Calculated properties

GGA-PBEsol run on tetragonal HfTaIn4 in P4/mmm, no. 123 finished: computed band gap = 0.00 eV
HSE06 hybrid DFT run on orthorhombic KLaSi(CN2)4 in P2_12_12, no. 18 finished: computed band gap = 5.23 eV
r²SCAN+rVV10 run on rhombohedral Li2BaBi4O12 in R-3, no. 148 finished: computed band gap = 1.85 eV
HSE12 run on tetragonal ZrO2 in P4_2/nmc, no. 137, uniaxial [001] strain of +1% finished: computed band gap = 6.26 eV; vs observed: unstrained ZrO2 (tetragonal, P42/nmc): band gap 5.8 eV
GGA-PBEsol run on tetragonal CdHgS2 in P-4m2, no. 115, (100) slab, 10.4 Å slab finished: computed band gap = 0.93 eV
r2SCAN meta-GGA run on orthorhombic SrTh2H6 in Immm, no. 71 finished: computed band gap = 0.00 eV
HSE06 hybrid DFT run on trigonal Hg3SiS2F6 in P-3m1, no. 164 finished: computed band gap = 4.39 eV
HSE06 hybrid DFT run on rhombohedral AgCu2Sn4 in R-3m, no. 166 finished: computed band gap = 0.00 eV
HSEsol run on double perovskite Cs2NaInCl6 finished: computed band gap = 4.58 eV; vs observed: optical gap 4.9 eV (powder, UV-vis absorption)
HSE06 hybrid DFT run on MgCu2SiS4 in Pmn21, -0.5% biaxial strain in the (001) plane finished: computed band gap = 3.13 eV; vs observed: unstrained MgCu2SiS4 (Pmn21): band gap 3.2 eV (powder, UV/Vis/NIR diffuse reflectance)
r²SCAN0 run on AlInSe2 in Cm finished: computed band gap = 1.14 eV
LAK run on rock-salt RbF finished: computed band gap = 6.17 eV; vs observed: band gap 10.3 eV (NaCl structure)
PBEsol+DMFT run on monoclinic HfTi2PtS8 in C2/m, no. 12 finished: computed band gap = 0.41 eV
HSE06 hybrid DFT run on ZrVSi2O7 in C2, spins alternating (010) planes finished: computed band gap = 2.99 eV
AM05 run on monoclinic Sc2Pd2Zn in C2/m, no. 12 finished: computed band gap = 0.00 eV
HSE06 hybrid DFT run on monoclinic La4PdSe3 in P2/c, no. 13 finished: computed band gap = 0.00 eV
GGA-PBEsol run on monoclinic In3Ga2P2Sb3 in C2, no. 5, (010)-plane biaxial strain: +1.6%, cell clamped out of plane finished: computed band gap = 0.00 eV
HISS run on FePt2, (10-10) surface slab, around 13 angstroms thick, outermost iron swapped out for manganese finished: computed band gap = 0.00 eV
HSE06 hybrid DFT run on triclinic C8H8O4Zn in P-1, no. 2 finished: computed band gap = 5.64 eV
mTASK run on tetragonal C3H9In in P4_2/n, no. 86, at 3 GPa finished: computed band gap = 5.59 eV
DFT-LDA run on tetragonal OsO4 in I-42m, no. 121, at 4 GPa finished: computed band gap = 3.09 eV
HSE12s run on orthorhombic GaBAsSb in Pmm2, no. 25, at 6 GPa finished: computed band gap = 0.00 eV
HSE06 hybrid DFT run on trigonal In4NP2Sb in P3m1, no. 156, P3m1 ordering, 10% unlike pairs finished: computed band gap = 0.00 eV
r2SCAN meta-GGA run on Zr5Al2SiN in I4/mcm finished: computed band gap = 0.00 eV
r²SCAN0 run on Sr2CaBr6 in C2/m, -0.75% uniaxial strain along [001] finished: computed band gap = 6.49 eV
HSE06 hybrid DFT run on rhombohedral Mg3Rh3As in R-3m, no. 166 finished: computed band gap = 0.00 eV
HSE06 hybrid DFT run on rhombohedral MgSc2O in R3m, no. 160, (11-20) slab, 9.6 Å slab finished: computed band gap = 0.00 eV
HSE06 hybrid DFT run on monoclinic CdSn2I6 in C2/m, no. 12 finished: computed band gap = 2.20 eV
LC-ωPBE run on tetragonal Li2TlAsS4 in I-42m, no. 121 finished: computed band gap = 6.98 eV
HSE06 hybrid DFT run on monoclinic GeNb2Te4 in P2_1/c, no. 14 finished: computed band gap = 0.24 eV
HSE06 hybrid DFT run on tetragonal Cs2CaMgAs2 in P-4m2, no. 115 finished: computed band gap = 1.96 eV
DD-RSH-CAM with spin-orbit coupling run on stannite Cu2ZnGeS4 finished: computed band gap = 2.13 eV; vs observed: band gap 2.25 eV (stannite, 300 K, direct)